{"compound": "Ca3YZr2As6", "space_group": "C2/m", "method": "DFT (r2SCAN)", "remark": "metallic, and in good metals electrons carry most of the heat", "B/G": 1.69, "longitudinal speed of sound [km s⁻¹]": 5.12, "transverse sound velocity [km s⁻¹]": 2.95, "Debye-averaged speed of sound [km s⁻¹]": 3.27, "ΘD [K]": 338, "theoretical minimum κL [W m-1 K-1]": 0.74}
{"compound": "WO3", "space_group": "P-42_1m", "system": "Ge incorporated on the W sublattice (GeW), 1 of 8 replaced", "method": "DFT (r2SCAN)", "calculated largest gap near EF [eV]": 0.779, "calculated energy gap between occupied and unoccupied states [eV]": 0.000, "lab value": "undoped WO3 (monoclinic, P21/c): band gap = 2.8 eV"}
{"compound": "Pb2O(OH)I", "space_group": "C2/m", "system": "holes", "method": "r²SCAN + SOC", "S at carrier concentration 1e+18 cm⁻³ and T = 600 K [μV/K]": 706, "S at carrier concentration 1e+19 cm⁻³ and T = 600 K [μV/K]": 508, "S at carrier concentration 1e+20 cm⁻³ and T = 600 K [μV/K]": 310, "S at carrier concentration 1e+21 cm⁻³ and T = 600 K [μV/K]": 118}
{"compound": "Ba2Zn3SnGe4", "space_group": "P-4m2", "method": "DFT (r2SCAN)", "mean interband ε″ (800–2500 nm)": 18}
{"compound": "LaCuAs", "space_group": "P6_3/mmc", "system": "cell parameters taken from LaAgAs", "method": "HISS", "calculated bandgap [eV]": 0.00}
{"compound": "CuNiO2", "space_group": "Pmmm", "system": "periodic 3/3 multilayer", "method": "hybrid DFT (HSE06)", "calculated bandgap [eV]": 0.00, "lab value": "CuNiO2 (phase not stated): band gap = 2.4 eV (sol-gel film, grain size 115 nm)"}
{"compound": "ZrRh4Zn2Ga", "space_group": "P4/mmm", "system": "(1 0 0) face, top layer ZrRh2Zn, then Rh2ZnGa", "method": "DFT (r2SCAN)", "WF [eV]": 4.38}
{"compound": "Ba2La3Te6", "space_group": "C2/m", "method": "r²SCAN+rVV10", "intraband plasma frequency [eV]": 2.15, "r.m.s. Fermi speed [×10⁵ m/s]": 4.61, "product of electrical resistivity ρ and carrier mean free path λ [×10⁻¹⁶ Ω m²]": 49.9, "min. plasma freq. [eV]": 2.02, "highest plasma frequency ωp in any direction [eV]": 2.27, "ρ0λ along the best axis [×10⁻¹⁶ Ω m²]": 45.1}
{"compound": "Rb3Sc2USe6", "space_group": "C2/m", "method": "r²SCAN+rVV10", "average Bader charge of Rb [e]": 0.78, "average Bader charge of Sc [e]": 1.82, "average Bader charge of U [e]": 1.86, "average Bader charge of Se [e]": -1.30}
{"compound": "BeGaBO4", "space_group": "R3", "method": "DFT (r2SCAN)", "signed distance to the hull of all other phases (positive above) [meV per atom]": 16}
{"compound": "CuPt-ordered GaAs0.5P0.5", "system": "As self-interstitial (As_i), in the growth regime where the defect forms most readily", "method": "r²SCAN with HSE06 band edges", "defect formation energy of the +1 charge state for EF at the valence band edge [eV]": 3.02, "defect formation energy of the 0 charge state for EF at the valence band edge [eV]": 3.86, "defect formation energy of the -1 charge state for EF at the valence band edge [eV]": 4.88}
{"compound": "Ag2Ta4O11", "space_group": "R-3c", "system": "Ti incorporated on the Ta sublattice (TiTa), Wyckoff position 18e at (0.36, 0, 0.25), chemical potentials fixed by the host's decomposition products", "method": "r²SCAN with HSE06 band edges", "remark": "further charges may be stable", "energy of defect formation with the Fermi level at the gap centre [eV]": 0.14}
{"compound": "Co2FeGa", "space_group": "P4/mmm", "method": "DFT (r2SCAN)", "volume dependence of the magnetic moment, ∂ln m/∂ln V": 0.54, "B [GPa]": 184}
{"compound": "BaGeTeO6", "space_group": "P-6c2", "system": "vacant O site (VO)", "method": "r²SCAN with HSE06 band edges", "remark": "further charges may be stable", "ZPL energy for electron capture by the +1 charge state [eV]": 2.62, "dFC (electron capture, initial charge state +1) [eV]": 1.40, "average vibrational quantum for electron capture by a centre of charge +1 [meV]": 54, "Huang–Rhys factor S (lower bound, electron capture, q = +1)": 25.9, "classical electron capture barrier ΔEb (initial charge +1) [eV]": 0.27, "luminescence peak if a centre of charge +1 captures an electron radiatively [eV]": 1.22}
{"compound": "TiTaW2Co12", "space_group": "Amm2", "method": "DFT (r2SCAN)", "a [Å]": 5.039, "b [Å]": 7.129, "lattice parameter c [Å]": 10.08}
{"compound": "Mn24Al5", "space_group": "I-43m", "method": "DFT (r2SCAN)", "shear modulus [GPa]": 61.1, "Young's modulus E [GPa]": 144, "Poisson's ratio": 0.18, "ρ [g cm⁻³]": 6.15, "B [GPa]": 74.4, "elastic anisotropy (universal index)": 0.26}
{"compound": "MnPS3", "space_group": "R-3", "method": "r²SCAN+rVV10", "remark": "without LO-TO splitting", "highest optical phonon frequency at Γ [cm⁻¹]": 566, "lab value": "MnPS3 (C2/m): highest zone-centre phonon = 580.6 cm⁻¹ (293 K, Raman)"}
{"compound": "ZrV2S4", "space_group": "Cm", "system": "cell parameters taken from ZrV2Se4", "method": "DFT (r2SCAN)", "magnetization M [μ_B/atom]": 0.00}
{"compound": "RbLiTeBr4Cl2", "space_group": "C2", "method": "hybrid DFT (HSE06)", "calculated bandgap [eV]": 3.40}
{"compound": "Zr5Co", "space_group": "P4/mmm", "method": "HSEsol", "lowest q = 0 optical phonon frequency ν_opt (minus sign if imaginary) [cm⁻¹]": 64.46}
{"compound": "MgFe4Sn6", "space_group": "I-42m", "method": "SevenNet-0 (machine-learned potential)", "lowest q = 0 optical phonon frequency ν_opt (minus sign if imaginary) [cm⁻¹]": -66.52}
{"compound": "Ti3NiPt2GaAl2", "space_group": "Amm2", "method": "DFT (r2SCAN)", "remark": "metallic, and in good metals electrons carry most of the heat", "B/G": 2.40, "longitudinal speed of sound [km s⁻¹]": 5.43, "transverse sound velocity [km s⁻¹]": 2.81, "Debye-averaged speed of sound [km s⁻¹]": 3.15, "ΘD [K]": 380, "theoretical minimum κL [W m-1 K-1]": 1.0}
{"compound": "Li2AgPuCl8", "space_group": "P-1", "method": "r²SCAN+rVV10", "calculated direct gap Eg^dir [eV]": 0.64, "calculated energy gap including spin-orbit interaction [eV]": 0.54}
{"compound": "Ba4IrO6(O2)", "space_group": "P3_121", "method": "DFT (r2SCAN)", "maximum local moment m_max [μ_B]": 1.14, "μ0M [T]": 0.00, "energy by which FM order is favored over the best competing order [meV per magnetic atom]": -14}